Simulation summary

When LuBiO$_{3}$ (R3c, #161) is calculated with MACE-MPA-0 (machine-learned potential), the atomic volume is 15.4 Å3/atom. When BiSbOSe$_{2}$ (P4/nmm, #129) is calculated with r²SCAN+rVV10, the atomic volume is 22.9 Å3/atom. We ran mBEEF on La$_{2}$PtPdP$_{2}$ (P$\bar{6}$m2, #187) and found that its atomic volume is 20.8 Å3/atom. When Ni4N (Pm-3m) (+2.4% biaxial strain in the (001) plane) is calculated with WC, the atomic volume is 10.4 Å3/atom. When thorite (ThSiO$_{4}$) is calculated with HSE06, the atomic volume is 13.4 Å3/atom. Experiment gives it a volume of 13.43 Å³/atom (diffraction). When Ti2AlC MAX phase (P63/mmc) is calculated with r²SCANh, the atomic volume is 13.8 Å3/atom. When Pb$_{3}$Hg$_{2}$S$_{3}$Te$_{2}$ (R3m, #160) is calculated with r2SCAN, the atomic volume is 27.2 Å3/atom. We ran r²SCAN+U on MgCoF$_{4}$ (I$\bar{4}$2m, #121) and found that its atomic volume is 10.7 Å3/atom. We ran PET-OMAD-S+D3(BJ) (machine-learned potential) on C$_{8}$H$_{6}$O$_{4}$ (P$\bar{1}$, #2) (at a pressure of 4 GPa) and found that its atomic volume is 7.7 Å3/atom. Experimentally, C8H6O4 (P-1) at ambient pressure has a volume of 9.85 Å³/atom (298 K, diffraction). When Hf$_{3}$Co$_{2}$Ni$_{3}$ (P$\bar{6}$2m, #189) is calculated with SevenNet-0 (machine-learned potential) (remark: doubtful: it relaxed to a cell whose proportions differ from the given one's by over 8%), the atomic volume is 14.8 Å3/atom. When Ba$_{2}$IrAu (P2$_{1}$/m, #11) is calculated with r2SCAN, the atomic volume is 32.6 Å3/atom. When CuAgCoBr4 (I-4) is calculated with SevenNet-0 (machine-learned potential), the atomic volume is 29.3 Å3/atom. We ran TM on Ba$_{2}$C$_{2}$Br (C2/c, #15) and found that its atomic volume is 27.3 Å3/atom. When La4Bi2PSe (P2/m) is calculated with r²SCAN+rVV10, the atomic volume is 31.9 Å3/atom. When NaAg3ZrSe2S2 (Cmm2) is calculated with GAM, the atomic volume is 29.0 Å3/atom. When AgAlSSe (I212121) is calculated with HSE06, the atomic volume is 23.0 Å3/atom. We ran r2SCAN on LaNiCuGa2 (P4/nmm) and found that its atomic volume is 17.8 Å3/atom. We ran PBEsol on Ag$_{2}$InSbSe$_{4}$ (Ama2, #40) and found that its atomic volume is 27.9 Å3/atom. We ran SCAN+rVV10 on layered LiCoO2 (+3.6% uniaxial strain parallel to [1-100]) and found that its atomic volume is 8.0 Å3/atom. In experiments on unstrained LiCoO2 (R-3m), the volume is 8.06 Å³/atom (diffraction). We ran r²SCAN+rVV10 on P4S3 (Pnma) and found that its atomic volume is 24.3 Å3/atom. We ran r²SCAN+rVV10 on Sr$_{4}$AsP$_{2}$ (I$\bar{4}$2d, #122) and found that its atomic volume is 28.6 Å3/atom. We ran PBEsol on ordered TaMo$_{0.75}$W$_{0.25}$ (P4/mmm, #123) and found that its atomic volume is 16.4 Å3/atom. When ordered Zn$_{0.75}$Cd$_{0.25}$P$_{2}$ (P1, #1) is calculated with PBEsol, the atomic volume is 20.1 Å3/atom. We ran vdW-DF2 on VSn$_{2}$TaTe$_{7}$Se (Pm, #6) and found that its atomic volume is 35.0 Å3/atom. When NaCuSe$_{2}$ (Pnnm, #58) is calculated with r2SCAN, the atomic volume is 22.6 Å3/atom. We ran r2SCAN on TiMo$_{3}$ (Immm, #71) and found that its atomic volume is 15.6 Å3/atom. When ordered CaGe$_{0.5}$Si$_{0.5}$ (Amm2, #38) is calculated with r2SCAN, the atomic volume is 24.1 Å3/atom. We ran r2SCAN on Ba$_{2}$LuTaO$_{6}$ (I4/m, #87) and found that its atomic volume is 14.8 Å3/atom. When HYSe2 (R3m) is calculated with r2SCAN, the atomic volume is 24.9 Å3/atom. We ran HSE06 on Mg2AgF5 (Cmcm) (+2% biaxial strain in the (001) plane) and found that its atomic volume is 13.0 Å3/atom. When ordered AlSb$_{0.4}$As$_{0.6}$ (Cm, #8) is calculated with r2SCAN, the atomic volume is 25.3 Å3/atom. When La3Pd4In2 (C2/m) is calculated with r2SCAN, the atomic volume is 23.9 Å3/atom.